First-principles data

Within SevenNet-0 (machine-learned potential), VNi2 in Cmcm is found to have a bulk modulus B_0 of 223 GPa.
Al5As4P in Imm2 was studied in DFT (PBEsol), where its bulk modulus B_0 equals 75 GPa.
Within revPBE, ScF3 in Pm-3m is found to have a bulk modulus B_0 of 83 GPa. Experiment gives it a bulk modulus of 60 GPa (powder, high-pressure diffraction in silicone oil).
CuGa6Sr in P4/mmm was studied in DFT (r2SCAN), where its bulk modulus B_0 equals 68 GPa.
OTi12Zr6 in R-3m was studied in DFT (r2SCAN), where its bulk modulus B_0 equals 111 GPa.
Within DFT (r2SCAN), Cu2FeGeS4 in I-4 is found to have a bulk modulus B_0 of 81 GPa.
Within DFT (r2SCAN), Mg4PtSi2 in R-3m is found to have a bulk modulus B_0 of 68 GPa.
Within DFT (PBEsol), MoTiV2 in Fm-3m is found to have a bulk modulus B_0 of 191 GPa.
Within DFT (r2SCAN), H6Mg2Ru in Fm-3m is found to have a bulk modulus B_0 of 81 GPa.
orthorhombic Cu2GeS4Zn was studied in r²SCAN+rVV10, where its bulk modulus B_0 equals 86 GPa.
AgLaMg4 in Pmma was studied in DFT (r2SCAN), where its bulk modulus B_0 equals 46 GPa.
Within DFT (r2SCAN), La2NiP3Rh4 in P-4m2 is found to have a bulk modulus B_0 of 161 GPa.